1. ordered Hf0.5Ti0.5Zn (space group P4/mmm): r2SCAN E_f -0.23 eV atom⁻¹
2. GdMoO4Br (space group P-1): HSE06 computed min. direct gap 3.21 eV
3. Sm2Mo2C3 (space group C2/m): r2SCAN (remark: 4f moments left out) total magnetic moment per atom 0.00 μ_B/atom
4. BaCu2GeS3Se (space group P1), +2% biaxial strain in the (100) plane: r2SCAN (remark: without LO-TO splitting) highest optical phonon frequency at Γ 380 cm⁻¹
5. Ca3Mg3In2 (space group P-62m): r2SCAN 450 nm reflectance 63 %, 550 nm reflectance 66 %, 633 nm reflectance 72 %, 650 nm reflectance 73 %
6. Zn(IO3)(OH) (space group Cc): r2SCAN+rVV10 density-of-states mass m_d* for holes 4.4 mₑ, valence band effective density of states N_v at room temperature 2.3e+20 per cm³, E(VB) − E(VB−1) 0.04 eV
7. TlRuBr6 (space group C2/m): r2SCAN+rVV10 in-plane electron mass 3.3 mₑ, electron effective mass for density of states calculations 5.9 mₑ, 300 K effective density of conduction-band states N_C 3.6e+20 per cm³, ΔE to next CB (same spin) 0.01 eV, hole mass 5.2 mₑ, in-plane hole effective mass 5.4 mₑ
8. Rb3TeF8 (space group I-42m): r2SCAN hole effective mass in the ab plane 10 mₑ, m_h* along c 11 mₑ
9. La6Si2Te3S (space group C2/m): r2SCAN+rVV10 DOS at the Fermi level (SOC included) 0.39 per eV per atom
10. Na2MoO4 (space group Fd-3m), temperature: 300, mass of: Na, mass: 107.9: Boltzmann equation in PET-MAD, on a structure that the potential relaxed and DFT didn't, with Na's mass set to 107.9 orientationally averaged κ_ph at room temperature from the BTE with a machine-learned force field and an artificial mass for one element 2.51 W/mK, largest eigenvalue of the κ_l tensor at room temperature (Peierls–Boltzmann equation, machine-learned force field, mass of one species rescaled) 2.51 W/mK, Boltzmann-transport lattice thermal conductivity κ_l along the poorest-conducting direction at room temperature from a machine-learned force field after mass substitution on one element 2.51 W/mK, ratio of maximum to minimum directional lattice thermal conductivity at room temperature from the Boltzmann transport equation with a machine learning potential and a modified atomic mass for one element 1.00, mean lattice thermal conductivity κ_l at room temperature from Boltzmann transport using an ML potential, with all elements monoisotopic and one assigned a different mass 2.63 W/mK, mean relative phonon linewidth at room temperature (BTE, machine-learning potential, one element's mass changed) 4.08 %
11. chalcopyrite CuGaS2, uniaxial ε_[110] = -3%, ε_⊥ = 0: PBEsol+D3 computed E_gap 0.88 eV; vs expt.: unstrained CuGaS2 (I-42d): band gap = 2.43 eV
12. CsSi3As3 (space group Pmn21), bands: hse06, direction: fastest, kelvin: 300, field: 100, length: 50: ensemble Monte Carlo (on r2SCAN's valleys corrected by HSE06) (remark: with couplings borrowed from higher states) maximum electron drift velocity 0.95 10⁷ cm/s, field required for 90% of maximum electron velocity 41 kV/cm, (v_peak − v_d(2E_peak))/v_peak for electrons 8 %, electron v_d (100 kV/cm) 0.93 10⁷ cm/s, mean electron energy ⟨E⟩ (F = 100 kV/cm) 0.170 eV, electron v_avg from x = 0 to 50 nm under an applied field of 100 kV/cm 1.13 10⁷ cm/s
13. Bi2Sn2Te5 (space group P-3m1): r2SCAN+rVV10 interband contribution to ε_2 at 0.5 eV 26, interband contribution to ε_2 at 0.75 eV 27, interband contribution to ε_2 at 1 eV 29, interband contribution to ε_2 at 1.25 eV 33, interband contribution to ε_2 at 1.5 eV 34, interband contribution to ε_2 at 2 eV 37
14. CoF2 (space group Pa-3): r2SCAN+U Pugh's ratio B/G 2.52, longitudinal elastic wave velocity (v_l) 6.26 km/s, transverse acoustic velocity 3.19 km/s, Debye sound velocity v_D 3.57 km/s, T_Debye 482 K, amorphous limit of the lattice thermal conductivity 1.4 W/mK; vs expt.: CoF2 (P42/mnm): Debye temperature = 428 K (from elastic constants); CoF2 (rutile, P42/mnm): longitudinal speed of sound = 5.44 km/s (polycrystal), transverse speed of sound = 2.866 km/s (298 K, isotropic Hill average from single-crystal elastic constants, ultrasonic pulse)
15. NiAgBi4 (space group P4/mmm): MACE-MPA-0 (machine-learned potential) wavenumber of the lowest-lying optical phonon at the Brillouin zone centre (negative if imaginary) 39.17 cm⁻¹
16. Nb3Al2O (space group P4132): r2SCAN atomic volume 14.5 Å3/atom
17. tetragonal Fe2B (001)/orthorhombic NiSi (001) interface, lattice match 4: r2SCAN+rVV10 work of separation W_sep 3.56 J/m², shortest nearest-neighbor distance across the interface 2.05 Å, contact potential difference (CPD) 0.888 eV
18. LaCuZn2 (space group Cmcm), (0 0 1) facet, terminated by half a layer of Zn over LaCu: r2SCAN E_vac − E_F 3.30 eV
19. Sn2OF2 (space group P42/nmc): r2SCAN r²SCAN energy gap without spin-orbit interaction 2.61 eV
20. HfTi6Mn8Al (space group Pm-3m), (1 0 0) facet: r2SCAN surface energy per unit area 1.67 J/m²
21. Tl2SrTa2O7 (space group C2/m): r2SCAN+rVV10 shifted to the HSE06 gap index of refraction at 589 nm along a principal axis tilted 43° from a 2.27, refractive index along the b axis at 589 nm 2.31, refractive index (589 nm, 32° from c) 2.38
22. BaTa2O3(AsO4)2 (space group R-3m), free carriers (electrons): HSE06 + spin-orbit coupling maximum PF/τ at room temperature 5.5 ×10¹⁰ W/(m K² s), maximum PF/τ at 600 K 17 ×10¹⁰ W/(m K² s), maximum PF/τ at 900 K 34 ×10¹⁰ W/(m K² s)
23. HfRh2Au (space group P4/mmm): r2SCAN DOS at the Fermi level (SOC included) 0.71 per eV per atom
24. Mg3P2 (space group R-3c): r2SCAN + spin-orbit coupling valence-band spin splitting 0.00 meV, spin-splitting coefficient α_VB 0.00 eV Å, conduction band spin-splitting energy 0.00 meV, spin-splitting coefficient α_CB 0.00 eV Å